Calculated properties

r²SCAN+rVV10 with HSE06 band edges predicts that a cobalt-for-indium substitution (Co_In) in orthorhombic Ba₂BiInS₅ (barium bismuth indium sulfide) (space group Cmc2₁, no. 36) (remark: further charges may be stable) has a unpaired electrons (charge 0) of 4 and a unpaired electrons (charge -1) of 3.
r2SCAN meta-GGA predicts that orthorhombic intermetallic CaPtAl₄ (space group Cmcm, no. 63) has a bulk modulus of 85 GPa.
r2SCAN meta-GGA gives hexagonal intermetallic BaMg₃Ag₂ (space group P6/mmm, no. 191) a plasma frequency of 3.97 eV, a rms Fermi velocity of 5.42 ×10⁵ m/s, a resistivity times mean free path of 18.8 ×10⁻¹⁶ Ω m², a lowest plasma frequency of 3.06 eV, a highest plasma frequency of 5.34 eV and a resistivity times mean free path along best axis of 11.7 ×10⁻¹⁶ Ω m².
r2SCAN meta-GGA gives LaCeSe2F2 (space group P4mm) a nearest neighbours (Ce–F) of 2.59 Å, a nearest neighbours (La–F) of 2.59 Å and a nearest neighbours (Ce–Se) of 3.06 Å.
HSE06+SOC gives orthorhombic intermetallic YNbPt₂Sn₂ (space group Pmn2₁, no. 31) a undoped conductivity over relaxation time (600 K) of 0.00083 ×10¹⁸ per Ω m s and a undoped conductivity over relaxation time (900 K) of 0.029 ×10¹⁸ per Ω m s.
HSE06+D3 predicts that rhombohedral magnesium telluride (MgTe) (space group R3m, no. 160) has a calculated band gap of 3.53 eV. As measured, MgTe (F-43m) has a band gap of 3.6 eV.
r²SCAN+rVV10 with HSE06 band edges gives interstitial Pd in PdSe2O5 (space group C2/c) (in equilibrium with the phases into which the crystal would decompose) a formation energy with Fermi level at valence band top (charge +1) of 1.17 eV and a formation energy with Fermi level at valence band top (charge 0) of 2.46 eV.
PET-MAD-S 1.6+D3(BJ) (machine-learned potential) predicts that a sheet of Zr2S3Se (space group Pmn21) (4 layers) has a cleavage energy of 0.36 J/m2.
HSE06+BSE gives monoclinic Al₂Ti₂O₇ (aluminum titanium oxide) (space group C2/c, no. 15) (+0.75% [001] uniaxial strain) a binding energy of the lowest direct exciton of 1.520 eV, an energy of the lowest bright exciton of 3.932 eV and a refractive index at 589 nm with excitons of 2.026.
r2SCAN meta-GGA gives orthorhombic neodymium metaphosphate (NdP₃O₉) (space group C222₁, no. 20) a largest longitudinal e of 0.02 C/m², a largest longitudinal d of 0.7 pC/N, a size of hydrostatic d of 0.0 pC/N, a largest thickness coupling k2 of 0.0 %, a largest shear thickness coupling k2 of 0.3 % and a largest clamped film e31f of 0.12 C/m².
PBE0 predicts that orthorhombic AsAu₄K₂PSe₈ (space group P222, no. 16) has a median energy of the optical transitions of 6.103 eV.
r²SCAN+U gives monoclinic MoO₅P (space group Cc, no. 9) (absolute temperature 300 K) a cubic forces at classical thermal displacements percent of harmonic of 13, a four phonon percent of heat carrying phonons scattering of 16 and a tunnelling percent of conductivity of 5.
r²SCAN+rVV10 with HSE06 band edges gives a cubic BP(110)/orthorhombic MgB₄(101) stack a valence offset (film less substrate) of -0.88 eV and a conduction offset (film less substrate) of 0.40 eV.
r²SCAN with the coupling to phonons gives Ti4SiC3 (space group P63/mmc) a Sommerfeld coefficient γ in r2SCAN of 11.31 mJ/(mol K²).
r²SCAN+rVV10 predicts that orthorhombic Ba₂BiSe₄ (barium bismuth selenide) (space group Pbam, no. 55) has a nearest neighbours (Bi–Se) of 2.82 Å and a nearest neighbours (Ba–Se) of 3.22 Å.
r²SCAN+rVV10 gives rhombohedral magnesium carbodiimide (MgCN₂) (space group R3̄m, no. 166) a static dielectric constant of 7.9.
r2SCAN meta-GGA predicts that hexagonal La₃FeAlS₇ (lanthanum iron aluminum sulfide) (space group P6₃, no. 173) (remark: without LO-TO splitting) has a highest zone-center phonon of 479 cm-1.
HSE06 hybrid DFT predicts that Fe5Zn (space group Cmmm) (remark: doubtful) has a formation energy of 0.00 eV/atom.
r2SCAN meta-GGA gives tetragonal CaScGe (calcium scandium germanide) (space group P4/nmm, no. 129) an interband ε2 (0.5 eV) of 8.1, an interband ε2 (0.75 eV) of 7.3, an interband ε2 (1 eV) of 9.0, an interband ε2 (1.25 eV) of 7.1, an interband ε2 (1.5 eV) of 7.2 and an interband ε2 (2 eV) of 18.
r2SCAN meta-GGA gives rhombohedral MgGe₂ (magnesium germanide) (space group R3̄m, no. 166) a quadrupole coupling size (Ge) of 16.6 MHz and a highest NQR line (Ge) of 2.77 MHz.
r2SCAN meta-GGA gives tetragonal intermetallic TmZn₁₂ (space group I4/mmm, no. 139) a mean Bader basin volume (Tm) of 16.4 Å³ and a mean Bader basin volume (Zn) of 14.8 Å³.
isotropic Eliashberg theory in r²SCAN gives YSc2Zr2N5 (space group C2/m) a superconducting temperature by isotropic Eliashberg theory in r2SCAN, with any correction for spin-orbit coupling of 1.0 K.
r²SCAN+rVV10 predicts that tetragonal RaAc₂MnS₅ (radium actinium manganese sulfide) (space group I4/mcm, no. 140) has a largest spin moment within a sphere of 4.01 μB.
r2SCAN meta-GGA predicts that orthorhombic GeP₄Rb₂Zn₃ (space group C222, no. 21) has an electrons per atom (filled shells, Ge 4p) of 2.5, an electrons per atom (filled shells, P 3p) of 4.4 and a band centre from the valence band top (filled shells, P 3p) of -2.43 eV.
r²SCAN+U predicts that orthorhombic Gd₂MnO₇Sb (space group Imma, no. 74) has a magnetic moment of 1.00 μB/atom.
r²SCAN0 gives Ba2Si3O8 (space group P21/c) a calculated band gap of 7.39 eV.
r2SCAN meta-GGA gives Ti2Co2Cu2GaAl (space group P-4m2) a calculated band gap of 0.00 eV.
r²SCAN+U gives CrO(PO4) (space group P-1) a largest spin moment within a sphere of 0.83 μB.
r2SCAN meta-GGA gives rhombohedral intermetallic Ni₅Sn (space group R32, no. 155) a formation energy of 0.00 eV/atom.
HSE06 hybrid DFT predicts that Nd on Cu's site in I-Cu2WS4 (space group I-42m) (remark: further charges may be stable; 4f levels left out) has a transition level above valence band (+2/+1) of 1.03 eV, a transition level below conduction band (+2/+1) of 1.30 eV, a transition level above valence band (+1/0) of 1.93 eV and a transition level below conduction band (+1/0) of 0.40 eV.
r2SCAN meta-GGA gives a pair made of a niobium-for-tin substitution and a tin vacancy defect (Nb_Sn–Vac_Sn) in rutile stannic oxide (space group P4₂/mnm, no. 136) (remark: Nb_Sn–v_Sn can rearrange into a lower defect) a lowest energy found relative to the nearest pair (charge -3, 4.76 Å apart) of 2.02 eV.
r2SCAN meta-GGA gives Cu2MnAlSe4 (space group I-4) a rms displacement along one axis at 0 K (Cu) of 0.052 Å, a rms displacement along one axis at 0 K (Mn) of 0.050 Å, a rms displacement along one axis at 0 K (Al) of 0.054 Å and a rms displacement along one axis at 0 K (Se) of 0.044 Å.